First-principles data

We ran r2SCAN+rVV10 on BaMg₄GeAs₂ (space group P4/mmm) and found that its average volume per atom is 24.1 Å³/atom. We ran DFT (LDA) on Heusler HfCu₂Al (space group Fm-3m) and found that its average volume per atom is 14.0 Å³/atom. When Y₂Te₃ (space group R-3m) is calculated with r2SCAN+rVV10, the average volume per atom is 34.6 Å³/atom. Experimentally, unstrained BP (F-43m) has a volume of 11.68 Å³/atom (diffraction). When wurtzite BP (space group P63mc) (-1.2% biaxial strain in the (11-20) plane) is calculated with WC, the average volume per atom is 11.3 Å³/atom. When tetragonal BaNi₂As₂ (space group I4/mmm) is calculated with DFT-PBEsol, the average volume per atom is 19.3 Å³/atom. We ran r2SCAN+rVV10 on Zn₃BeTe₄ (space group R3m) and found that its average volume per atom is 26.7 Å³/atom. Measurements on MgAu (Pm-3m) find a volume of 17.48 Å³/atom (diffraction). When CsCl-type MgAu is calculated with optB88-vdW, the average volume per atom is 18.0 Å³/atom. Measurements on LaP (Fm-3m) find a volume of 27.18 Å³/atom (diffraction). When rock-salt LaP is calculated with MACE-MPA-0 (machine-learned potential), the average volume per atom is 27.8 Å³/atom. When unstrained SrHgO2 (P3221) is measured, the volume is 20.14 Å³/atom (diffraction). We ran DFT-r2SCAN on SrHgO₂ (space group R-3m) (+0.75% equibiaxial strain in (0001)) and found that its average volume per atom is 20.6 Å³/atom. We ran DFT-r2SCAN on LiPtAu2O4 (space group P2/m) and found that its average volume per atom is 12.2 Å³/atom. We ran DFT-PBE on LaNi₂Sn₂ (space group P2₁/m) and found that its average volume per atom is 20.7 Å³/atom. We ran DFT-r2SCAN on TlAl(SO₄)₂ (space group P-3) and found that its average volume per atom is 13.6 Å³/atom. In experiments on B2O3 (P3121), the volume is 9.05 Å³/atom (diffraction). When B₂O₃ (space group C2) is calculated with r2SCAN+rVV10, the average volume per atom is 10.8 Å³/atom. When NaAuSe (space group Cmcm) is calculated with r2SCAN+rVV10, the average volume per atom is 23.9 Å³/atom. Measurements on CdSe (P63mc) at ambient pressure find a volume of 28.05 Å³/atom (diffraction). We ran DFT-PBEsol on wurtzite CdSe (at 1.5 gigapascals) and found that its average volume per atom is 27.5 Å³/atom. When Cr2BeB6 (space group P6/mmm) (no spin) is calculated with DFT-r2SCAN, the average volume per atom is 7.2 Å³/atom. In the lab, CaSb2O6 (P-31m) shows a volume of 13.27 Å³/atom (294 K, diffraction). We ran DFT (LDA) on PbSb2O6-type CaSb2O6 (space group P-31m) and found that its average volume per atom is 13.2 Å³/atom. We ran rev-vdW-DF2 on Na3CuGeS4 (space group C2) and found that its average volume per atom is 22.5 Å³/atom. When YNiBeSi₂ (space group I-4m2) is calculated with DFT-r2SCAN, the average volume per atom is 14.5 Å³/atom. When LuBeAlC2 (space group P2/m) is calculated with r2SCAN+rVV10, the average volume per atom is 11.1 Å³/atom. In experiments on PrCuSi (P63/mmc), the volume is 20.35 Å³/atom (diffraction). We ran DFT-r2SCAN on PrCuSi (space group P6₃/mmc) and found that its average volume per atom is 20.7 Å³/atom. We ran DFT-r2SCAN on Li3IrSn (space group R3m) and found that its average volume per atom is 15.8 Å³/atom. When ScSbO₄ (space group I4₁md) is calculated with DFT-PBE, the average volume per atom is 12.2 Å³/atom. We ran r2SCAN+U on Li5Ni8Al5O18 (space group Pm) and found that its average volume per atom is 8.8 Å³/atom. We ran r2SCAN+rVV10 on ordered YHg₀.₅Zn₁.₅ (space group P6/mmm) and found that its average volume per atom is 20.6 Å³/atom. In the lab, Al8C3N4 (R-3m) shows a volume of 10.93 Å³/atom (diffraction). We ran DFT-PBE on Al₈C₃N₄ (space group R-3m) and found that its average volume per atom is 11.2 Å³/atom. We ran DFT-r2SCAN on Ba2HfZrO6 (space group Fm-3m) and found that its average volume per atom is 14.7 Å³/atom. When AgCuPt (space group F-43m) is calculated with PET-OMat-S (machine-learned potential), the average volume per atom is 17.1 Å³/atom. When LaVBN (space group P4/nmm) is calculated with DFT-PBEsol, the average volume per atom is 13.8 Å³/atom. When Sr7ClF13 (space group P-6) is calculated with DFT-r2SCAN, the average volume per atom is 15.6 Å³/atom. We ran DFT-PBE on TaMoN2 (space group P-6m2) and found that its average volume per atom is 10.5 Å³/atom. We ran DFT-r2SCAN on delta-Ni2Al3 (space group P-3m1) and found that its average volume per atom is 13.5 Å³/atom.